LaRu₂Zn₃ (P6/mmm, No. 191) / DFT-r2SCAN / ρ: 8.69 g/cm³ / crystal binding energy relative to isolated atoms: 3.68 eV atom⁻¹ / total density of states (TDOS) at EF: 0.64 per eV per atom
RhSbO₄ (I4₁md, No. 109) / DFT-r2SCAN / ρ: 7.15 g/cm³ / decomposition energy ΔEd (compound minus competing phases): -43 meV/atom / crystal binding energy relative to isolated atoms: 4.53 eV atom⁻¹
CoMn₂F₆ (P2₁/c, No. 14) / r²SCAN+U / ρ: 4.18 g/cm³ / decomposition energy ΔEd (compound minus competing phases): 4 meV/atom
Ag₂CuF₄ (C2/m, No. 12) / DFT-r2SCAN / ρ: 6.55 g/cm³ / decomposition energy ΔEd (compound minus competing phases): 35 meV/atom / crystal binding energy relative to isolated atoms: 3.31 eV atom⁻¹
Mn2CoNi (P4/mmm) / DFT-r2SCAN / ρ: 7.89 g/cm³ / crystal binding energy relative to isolated atoms: 4.20 eV atom⁻¹ / total density of states (TDOS) at EF: 0.483 per eV per atom
CsFeCrF₇ (P2₁, No. 4) / r²SCAN+U / ρ: 4.13 g/cm³ / decomposition energy ΔEd (compound minus competing phases): 11 meV/atom
GaGeAsSe (P-3m1) / r²SCAN+rVV10 / ρ: 5.03 g/cm³ / decomposition energy ΔEd (compound minus competing phases): 22 meV/atom / crystal binding energy relative to isolated atoms: 3.57 eV atom⁻¹
Li₄Ni₃Zn₃ (P4/mmm, No. 123) / DFT-r2SCAN / ρ: 4.99 g/cm³ / crystal binding energy relative to isolated atoms: 2.56 eV atom⁻¹ / total density of states (TDOS) at EF: 0.346 per eV per atom
CsMn₄As₃ (P4/mmm, No. 123) / DFT-r2SCAN / ρ: 5.04 g/cm³ / crystal binding energy relative to isolated atoms: 3.36 eV atom⁻¹
LaPd₂Al₃ (P6/mmm, No. 191) / DFT-PBE / ρ: 6.35 g/cm³ / decomposition energy ΔEd (compound minus competing phases): -45 meV/atom / crystal binding energy relative to isolated atoms: 4.50 eV atom⁻¹ / total density of states (TDOS) at EF: 0.47 per eV per atom
TlCuZrTe₃ (Cmcm, No. 63) / r²SCAN+rVV10 / ρ: 7.36 g/cm³ / decomposition energy ΔEd (compound minus competing phases): -23 meV/atom / crystal binding energy relative to isolated atoms: 4.01 eV atom⁻¹
hexagonal Y2O2S (P-3m1) / r²SCAN+rVV10 / ρ: 4.93 g/cm³ / decomposition energy ΔEd (compound minus competing phases): -111 meV/atom / crystal binding energy relative to isolated atoms: 7.06 eV atom⁻¹; vs observed: density 4.89 g/cm³ (hexagonal)
silicon dichloride (C2/m, No. 12) / r²SCAN+D4 / ρ: 1.80 g/cm³ / decomposition energy ΔEd (compound minus competing phases): 146 meV/atom
Tl₃TaS₄ (I-43m, No. 217) / DFT-PBE / ρ: 6.35 g/cm³ / crystal binding energy relative to isolated atoms: 4.00 eV atom⁻¹
Ba₂H₃Br (P-3m1, No. 164) / r²SCAN+rVV10 / ρ: 4.63 g/cm³ / decomposition energy ΔEd (compound minus competing phases): -2 meV/atom / crystal binding energy relative to isolated atoms: 3.34 eV atom⁻¹
KCu₄Te₃ (P4/mmm, No. 123) / r²SCAN+rVV10 / ρ: 6.21 g/cm³ / crystal binding energy relative to isolated atoms: 3.42 eV atom⁻¹ / total density of states (TDOS) at EF: 0.284 per eV per atom
CaFe₃Ti₄O₁₂ (Im-3, No. 204) / r²SCAN+U / ρ: 4.69 g/cm³ / decomposition energy ΔEd (compound minus competing phases): 29 meV/atom
LaBr₂F (P6₃/mmc, No. 194) / r²SCAN+rVV10 / ρ: 4.94 g/cm³ / decomposition energy ΔEd (compound minus competing phases): 3 meV/atom / crystal binding energy relative to isolated atoms: 5.08 eV atom⁻¹
SrP (P-62m, No. 189) / DFT-r2SCAN / ρ: 3.46 g/cm³ / decomposition energy ΔEd (compound minus competing phases): -26 meV/atom / crystal binding energy relative to isolated atoms: 3.84 eV atom⁻¹
K₂RuInH₆ (Fm-3m, No. 225) / DFT-r2SCAN / ρ: 4.15 g/cm³ / crystal binding energy relative to isolated atoms: 2.54 eV atom⁻¹ / total density of states (TDOS) at EF: 0.145 per eV per atom
LaPdIn₂ (Cmcm, No. 63) / DFT-r2SCAN / ρ: 8.27 g/cm³ / decomposition energy ΔEd (compound minus competing phases): 5 meV/atom / crystal binding energy relative to isolated atoms: 3.98 eV atom⁻¹ / total density of states (TDOS) at EF: 0.79 per eV per atom
URhPtGaSi (Cmme, No. 67) / DFT-r2SCAN / ρ: 11.77 g/cm³ / decomposition energy ΔEd (compound minus competing phases): 141 meV/atom / crystal binding energy relative to isolated atoms: 5.62 eV atom⁻¹ / total density of states (TDOS) at EF: 0.67 per eV per atom
LiNi₃Fe₂O₈ (R-3m, No. 166) / r²SCAN+U / ρ: 5.17 g/cm³ / decomposition energy ΔEd (compound minus competing phases): 48 meV/atom
beta-InSe (P63/mmc) / vdW-DF3-opt2 / ρ: 5.41 g/cm³ / decomposition energy ΔEd (compound minus competing phases): -16 meV/atom; vs observed: density 5.55 g/cm³ (hexagonal)
Ti₂InGe (P6₃/mmc, No. 194) / DFT-PBEsol / ρ: 6.240 g/cm³ / nearest-neighbor distance averaged over all atoms: 2.601 Å / a-axis lattice constant: 3.456 Å / cell length c: 14.57 Å / Ge-site bond length averaged over the 6 nearest neighbours: 2.490 Å
K₂Ni₃As₃ (P-6m2, No. 187) / r²SCAN+rVV10 / ρ: 4.69 g/cm³ / crystal binding energy relative to isolated atoms: 3.62 eV atom⁻¹ / total density of states (TDOS) at EF: 0.60 per eV per atom
Fe₂SnS₄ (I4, No. 79) / DFT-r2SCAN / ρ: 3.74 g/cm³ / decomposition energy ΔEd (compound minus competing phases): 56 meV/atom / crystal binding energy relative to isolated atoms: 3.96 eV atom⁻¹; vs observed: Fe2SnS4 (distorted inverse spinel, I41/a): density 4.32 g/cm³ (single crystal, X-ray density, X-ray diffraction)
Co₂SbO₆ (P-31m, No. 162) / r²SCAN+U / ρ: 6.55 g/cm³ / decomposition energy ΔEd (compound minus competing phases): 111 meV/atom
K3Cu3Si2O7 (R32) / DFT-r2SCAN / ρ: 3.38 g/cm³ / decomposition energy ΔEd (compound minus competing phases): 139 meV/atom / crystal binding energy relative to isolated atoms: 4.74 eV atom⁻¹
thallium gallium diselenide (I4/mcm, No. 140) / DFT-r2SCAN / ρ: 6.724 g/cm³ / nearest-neighbor distance averaged over all atoms: 2.637 Å / a-axis lattice constant: 8.131 Å / cell length c: 6.456 Å / Ga-site bond length averaged over the 4 nearest neighbours: 2.440 Å; vs observed: density 6.72 g/cm³ (TlSe type, high-pressure form II, directly measured density), a = 8.053, c = 6.417 Å (TlSe type, high-pressure form II, X-ray diffraction)
antiperovskite Ni₃InN / DFT-PBEsol / ρ: 9.091 g/cm³ / nearest-neighbor distance averaged over all atoms: 2.068 Å / a-axis lattice constant: 3.819 Å / In-site bond length averaged over the 12 nearest neighbours: 2.700 Å; vs observed: a = 3.862 Å (powder)
SmIrAl₄Si₂ (P4/mmm, No. 123) / DFT-PBE / ρ: 5.81 g/cm³ / total density of states (TDOS) at EF: 0.24 per eV per atom